Calculated properties

When Na₃Bi₂ (space group C2/c, monoclinic) is calculated with PBEsol, the formation energy from the elements is -0.31 eV/atom.
We ran r2SCAN on SrGa2AsH2 (space group Cm) and found that its D_calc is 4.45 g/cm³, its energy relative to competing phases is 42 meV per atom and its atomization energy per atom is 3.00 eV/atom.
We ran PBE on B₄P₃N (space group P-43m, cubic) and found that its K0 is 186 GPa.
When PdV2O6 (space group P2/m) is calculated with r2SCAN, the formation energy from the elements is -2.00 eV/atom.
When TaVC (space group P3m1, trigonal) is calculated with r2SCAN, the formation energy from the elements is -0.61 eV/atom.
We ran optB86b-vdW on Ba₄P₂I (space group R-3m, rhombohedral) and found that its magnetic moment per atom is 0.00 Bohr magnetons per atom.
When Y₂Pt₂SbAs (space group P-4m2, tetragonal) is calculated with PBE, the formation energy from the elements is -1.16 eV/atom.
When CsCr₂F₆ (space group C2/m, monoclinic) (element: Li) is calculated with the filling of voids (a learned potential's choice of filling), the number of Li atoms inserted per formula unit is 1.
When ScCu2InO4 (space group P-3m1) (+2% uniaxial strain along [1-100], other dimensions held) is calculated with HSE06, the calculated lowest direct bandgap is 2.772 eV.
When magnesium silicide (Mg₂Si) (space group Fm-3m, cubic) is calculated with HSE06, the formation energy from the elements is -0.19 eV/atom. When it is measured, the formation enthalpy is -67 kJ/mol.
When a sheet of BiSbSe2Te (space group R3m) (3 layers) is calculated with MACE-MPA-0+D3(BJ) (machine-learned potential), the cleaving energy is 0.40 J m-2.
We ran revTPSS on B2 nickel monoaluminide (space group Pm-3m, cubic) and found that its near-Fermi-level density of states (DOS, window half-width ≈ 0.4 eV) is 0.425 states/eV per atom.
We ran r2SCAN on Pa2Pt5In4 (space group R3m) and found that its D_calc is 13.68 g/cm³, its energy relative to competing phases is 57 meV per atom, its atomization energy per atom is 5.41 eV/atom and its density of states at the Fermi level is 0.84 per eV per atom.
We ran r2SCAN on epsilon-titanium hydride (space group I4/mmm, tetragonal) and found that its minimum optical phonon frequency ω_min at the Γ point (imaginary modes negative) is 1086 1/cm, its phonon contribution to the basal-plane electrical resistivity at room temperature is 21.99 μΩ·cm, its c-axis electron-phonon resistivity at room temperature is 20.43 μΩ·cm, its electron-phonon interaction constant lambda is 0.233 and its 300 K electron mean free path is 8.228 nm. As measured, TiH2 (Fm-3m) has a resistivity of 71 μΩ cm (polycrystal, 298 K, AC impedance at 10 Hz).
We ran r²SCAN+U on LiFe₂TaO₆ (space group Fdd2, orthorhombic) and found that its D_calc is 6.05 g/cm³ and its energy relative to competing phases is 111 meV per atom.
We ran r2SCAN on Mn4AsP3 (space group P-6m2) and found that its D_calc is 5.18 g/cm³, its energy relative to competing phases is 156 meV per atom, its atomization energy per atom is 3.62 eV/atom and its density of states at the Fermi level is 0.26 per eV per atom.
When CsPbF3 (space group R3c) is calculated with r²SCAN, an upper bound, the E_nonpolar − E_polar is 4.8 meV per atom and the polarisation reversal barrier is 4.8 meV per atom.
When Ti₄Nb₅Cu (space group R-3m, rhombohedral) is calculated with r2SCAN, the D_calc is 7.08 g/cm³, the energy relative to competing phases is 88 meV per atom, the atomization energy per atom is 5.43 eV/atom and the density of states at the Fermi level is 1.12 per eV per atom.
When Rb2GaB5O10·4H2O (space group C2221) is calculated with DD-r²SCANH with spin-orbit coupling, the calculated bandgap is 9.68 eV.
When SrSiS₃ (space group Cmce, orthorhombic) (gap: G0W0) is calculated with the Bethe-Salpeter equation (on r²SCAN's bands), the Eb^BSE (lowest singlet exciton) is 0.679 eV, the splitting between the lowest singlet and the lowest bright exciton is 529 meV, the energy difference ΔE between the first non-dark singlet state and the lowest singlet state is 30 meV and the singlet–triplet energy gap ΔEST is 148.0 meV.
We ran HSE06, with the vacuum from r²SCAN+rVV10 on TlSbO₂ (010) (space group C2/c, monoclinic) and found that its HSE06 depth of the valence band maximum below the vacuum level is 4.83 eV and its HSE06 electron affinity of the most stable surface is 3.04 eV.
We ran r²SCAN+U on clinopyroxene-type lithium metavanadate and found that its D_calc is 3.03 g/cm³ and its energy relative to competing phases is -2 meV per atom. As measured, it has a density of 3.0005 g/cm³ (monoclinic).
When InGaAlSb₃ (11-20) (space group P3m1, trigonal) (6.6 Å film) is calculated with PBEsol, the surface IP is 4.75 eV.
We ran r2SCAN on Sc2AlO3(BO3) (space group C2/m) (temperature: 300) and found that its highest principal lattice thermal conductivity (LTC) at room temperature from an r2SCAN phonon BTE calculation is 11.15 W/m·K, its lattice thermal conductivity along the least conductive direction at room temperature (r2SCAN) is 4.79 W/m·K, its lattice thermal conductivity anisotropy κ_max/κ_min at room temperature (r2SCAN) is 2.3, its κL (avg., isotopically pure, 300 K, r2SCAN-BTE) is 7.83 W/m·K, its mean phonon Γ/ω (r2SCAN, 300 K) is 1.9 % and its coherence fraction κC/(κP + κC) at room temperature from r2SCAN BTE calculations is 8 %.